First-principles data

TlNi2S2 (space group I4/mmm); r²SCAN; ΔE_hull: 55 meV per atom; E_coh: 3.85 eV/atom; electronic DOS g(E_F): 0.66 per eV per atom; unrenormalised electronic heat capacity coefficient: 7.85 mJ/(mol K²); density ρ: 6.97 g/cm^3; DFT+SOC formation energy: -0.365 eV/atom; vs measured: Sommerfeld coefficient = 30.55 mJ/(mol K²) (below 6 K, from the heat capacity, on a single crystal)
Sr7Sb3N2 (space group I4/mmm); r2SCAN+rVV10; ΔE_hull: 27 meV per atom; E_coh: 3.78 eV/atom; electronic DOS g(E_F): 0.36 per eV per atom; unrenormalised electronic heat capacity coefficient: 10.3 mJ/(mol K²); density ρ: 4.72 g/cm^3; DFT+SOC formation energy: -1.152 eV/atom
Sc4CN (space group P2/m); r²SCAN; ΔE_hull: 31 meV per atom; E_coh: 5.74 eV/atom; electronic DOS g(E_F): 0.63 per eV per atom; unrenormalised electronic heat capacity coefficient: 8.88 mJ/(mol K²); density ρ: 3.36 g/cm^3
La2YRhPd2Sn3 (space group Amm2); r²SCAN; ΔE_hull: 12 meV per atom; E_coh: 4.92 eV/atom; electronic DOS g(E_F): 0.36 per eV per atom; unrenormalised electronic heat capacity coefficient: 7.74 mJ/(mol K²); density ρ: 8.34 g/cm^3; DFT+SOC formation energy: -0.981 eV/atom
Ca4Pd2Zn3 (space group C2/m); r²SCAN; ΔE_hull: 49 meV per atom; E_coh: 2.79 eV/atom; electronic DOS g(E_F): 0.53 per eV per atom; unrenormalised electronic heat capacity coefficient: 11.16 mJ/(mol K²); density ρ: 4.41 g/cm^3
Ti3Co2Ir (space group P4/mmm); r²SCAN; ΔE_hull: 24 meV per atom; E_coh: 5.71 eV/atom; electronic DOS g(E_F): 0.65 per eV per atom; unrenormalised electronic heat capacity coefficient: 9.12 mJ/(mol K²); density ρ: 9.05 g/cm^3; DFT+SOC formation energy: -0.600 eV/atom
NiRuGa2 (space group Fm-3m); r²SCAN; ΔE_hull: 59 meV per atom; E_coh: 4.50 eV/atom; electronic DOS g(E_F): 0.44 per eV per atom; unrenormalised electronic heat capacity coefficient: 4.16 mJ/(mol K²); density ρ: 9.73 g/cm^3
Ca2CuRhO6 (space group P2_1/c); r²SCAN; ΔE_hull: 65 meV per atom; E_coh: 4.81 eV/atom; electronic DOS g(E_F): 0.19 per eV per atom; unrenormalised electronic heat capacity coefficient: 4.4 mJ/(mol K²); density ρ: 5.12 g/cm^3
NiAl6Si2 (space group P-62m); r²SCAN; ΔE_hull: 77 meV per atom; E_coh: 4.06 eV/atom; electronic DOS g(E_F): 0.33 per eV per atom; unrenormalised electronic heat capacity coefficient: 6.93 mJ/(mol K²); density ρ: 3.36 g/cm^3
Y7Au2S2 (space group Imm2); r²SCAN; ΔE_hull: 97 meV per atom; E_coh: 4.91 eV/atom; electronic DOS g(E_F): 0.51 per eV per atom; unrenormalised electronic heat capacity coefficient: 13.2 mJ/(mol K²); density ρ: 6.46 g/cm^3; DFT+SOC formation energy: -1.144 eV/atom
Zr6Sb2As (space group Amm2); r²SCAN; ΔE_hull: 10 meV per atom; E_coh: 5.52 eV/atom; electronic DOS g(E_F): 0.91 per eV per atom; unrenormalised electronic heat capacity coefficient: 19.35 mJ/(mol K²); density ρ: 7.35 g/cm^3; DFT+SOC formation energy: -0.843 eV/atom
LiCr2N3 (space group Cmcm); r²SCAN; ΔE_hull: 117 meV per atom; E_coh: 4.47 eV/atom; electronic DOS g(E_F): 0.28 per eV per atom; unrenormalised electronic heat capacity coefficient: 3.96 mJ/(mol K²); density ρ: 4.23 g/cm^3
Zr2SbSe6 (space group C2/m); r2SCAN+rVV10; ΔE_hull: 56 meV per atom; E_coh: 4.53 eV/atom; electronic DOS g(E_F): 0.25 per eV per atom; unrenormalised electronic heat capacity coefficient: 5.31 mJ/(mol K²); density ρ: 5.39 g/cm^3; DFT+SOC formation energy: -1.083 eV/atom
ordered ScIn1.5Al0.5 (space group Cmmm); r²SCAN; ΔE_hull: 40 meV per atom; E_coh: 3.58 eV/atom; electronic DOS g(E_F): 0.48 per eV per atom; unrenormalised electronic heat capacity coefficient: 3.36 mJ/(mol K²); density ρ: 5.98 g/cm^3
BaPd5Sb2 (space group Immm); r²SCAN; ΔE_hull: 68 meV per atom; E_coh: 4.04 eV/atom; electronic DOS g(E_F): 0.47 per eV per atom; unrenormalised electronic heat capacity coefficient: 8.96 mJ/(mol K²); density ρ: 9.06 g/cm^3; DFT+SOC formation energy: -0.576 eV/atom
NpPuN3 (space group C2/m); r²SCAN; ΔE_hull: 88 meV per atom; E_coh: 5.77 eV/atom; electronic DOS g(E_F): 0.43 per eV per atom; unrenormalised electronic heat capacity coefficient: 5.00 mJ/(mol K²); density ρ: 11.36 g/cm^3; DFT+SOC formation energy: -1.443 eV/atom